Li2P2S6 [C2/m, monoclinic] was studied in r²SCAN, where its calculated band gap equals 2.12 eV.
Fe3Co7 [C2/m, monoclinic] was studied in r²SCAN, where its calculated band gap equals 0.00 eV.
Within WC, Ba2In5Ga3 [P-4m2, tetragonal] is found to have a calculated band gap of 0.00 eV.
BaGeAs2O8 [C2/m, monoclinic] (-1.6% biaxial strain in the (001) plane) was studied in vdW-DF, where its calculated band gap equals 3.16 eV.
Li3PtIn3O8 [R-3m, rhombohedral] was studied in HSE06, where its calculated band gap equals 3.73 eV.
tetragonal Sr2CaWO6 was studied in TASK, where its calculated band gap equals 4.04 eV. Experimentally, Sr2CaWO6 (P21/c) has a band gap of 3.6 eV (powder, diffuse reflectance).
Within revTPSS, Mg3Zn2O5 [Immm] is found to have a calculated band gap of 2.69 eV.
Within TM, HfSnSe2Te2 [C2/m, monoclinic] is found to have a calculated band gap of 0.00 eV.
Within HSE06, Cd7HgSeTe7 [Pmm2] is found to have a calculated band gap of 1.10 eV.
zirconium phosphate sulfate (Zr2(PO4)2(SO4)) [Pc, monoclinic] was studied in DD-RSH-CAM with spin-orbit coupling, where its calculated band gap equals 8.91 eV.
Within r²SCAN, BaLaSn3 [Cmcm] is found to have a calculated band gap of 0.00 eV.
AgCuCdSiS4 [I-4, tetragonal] was studied in HSE06, where its calculated band gap equals 2.12 eV.
Within r²SCAN+rVV10, Cs2Co2PdSe4 [Fmmm, orthorhombic] is found to have a calculated band gap of 0.79 eV.
Within HSE06, SrLaCuGa [F-43m] (on the lattice of CaLaCuGa) is found to have a calculated band gap of 0.00 eV.
Ir6ZnAl5 [Cmmm, orthorhombic] was studied in r²SCAN, where its calculated band gap equals 0.00 eV.
Within DSH, AgInSeTe [Cc] is found to have a calculated band gap of 1.23 eV.